Simulation summary

| compound | symmetry | functional | bulk modulus [GPa] | observed |
|---|---|---|---|---|
| CuAu₄ | I4/mmm | MACE-MPA-0 (machine-learned potential) | 133 | - |
| cobalt monohydride | Fm3̄m | r2SCAN | 167 | - |
| ZnZrHf | I4mm | r2SCAN | 112 | - |
| Mo₂Ta₃ | I4/mmm | HSE06 | 233 | - |
| ErRuSi | Pnma | r2SCAN | 146 | - |
| CuEr₂S | Cmcm | r2SCAN | 92 | - |
| Zn₂Au₂Sr | P4/nmm | PBEsol | 75 | - |
| YSrBaAsO₆ | F4̄3m | MACE-MPA-0 (machine-learned potential) | 134 | - |
| nickel(II) fluoride | Pbcn | r2SCAN+U | 119 | NiF2 (P42/mnm): bulk modulus = 119 GPa |
| chalcopyrite copper gallium sulfide | - | r2SCAN0 | 85 | bulk modulus = 96 GPa |
| Hf₃GeO₈ | I4̄2m | r2SCAN | 229 | - |
| Zn₄B₆O₁₂Se | I4̄3m | r2SCAN | 191 | - |
| SrCaPd2Zn | Imm2 | r2SCAN | 62 | - |
| face-centered cubic strontium | - | revTPSS | 11 | bulk modulus = 11.6 GPa (298 K, isothermal) |
| Hg₄SnSe₂Te₃ | Cm | PBEsol | 50 | - |
| Cu₅Pt₅Sr₂ | Pmmm | r2SCAN | 139 | - |
| vanadium dioxide | Pca2₁ | r2SCAN+U | 234 | VO2 (monoclinic M1, P21/c): bulk modulus = 194 GPa (single crystal, 300 K, single-crystal XRD equation of state) |
| InNb₅ | C2/m | r2SCAN | 161 | - |
| zavaritskite (bismuth oxyfluoride) | - | r2SCAN | 124 | - |
| Ba2PtSe | R-3m | PET-OMat-S+D3(BJ) (machine-learned potential) | 40 | - |
| MgK₂GeSe₄ | I4̄2m | r2SCAN+rVV10 | 28 | - |
| Sr3DyRhO6 | R-3c | r2SCAN | 119 | - |
| Cu3SiSe4 | I-42m | r2SCAN | 75 | - |
| InGaSb2 | P3m1 | PET-OMat-S (machine-learned potential) | 39 | - |
| ordered W₀.₅Mo₀.₅Rh | I4/mmm | r2SCAN | 304 | - |
| CuMgO2 | I41/amd | r2SCAN | 155 | - |
| AuLaSrTe₃ | Cmcm | r2SCAN+rVV10 | 40 | - |
| Au₃BaLi₂ | P6/mmm | r2SCAN+rVV10 | 54 | - |
| Al₃Pt₁₂V | P4/mmm | r2SCAN | 250 | - |
| ZnLi₃Co₈Ge₄ | I4/mmm | r2SCAN | 136 | - |
| Pd₂LaGeSi | I4mm | r2SCAN | 120 | - |
| V3W2 | P42/mnm | r2SCAN | 247 | - |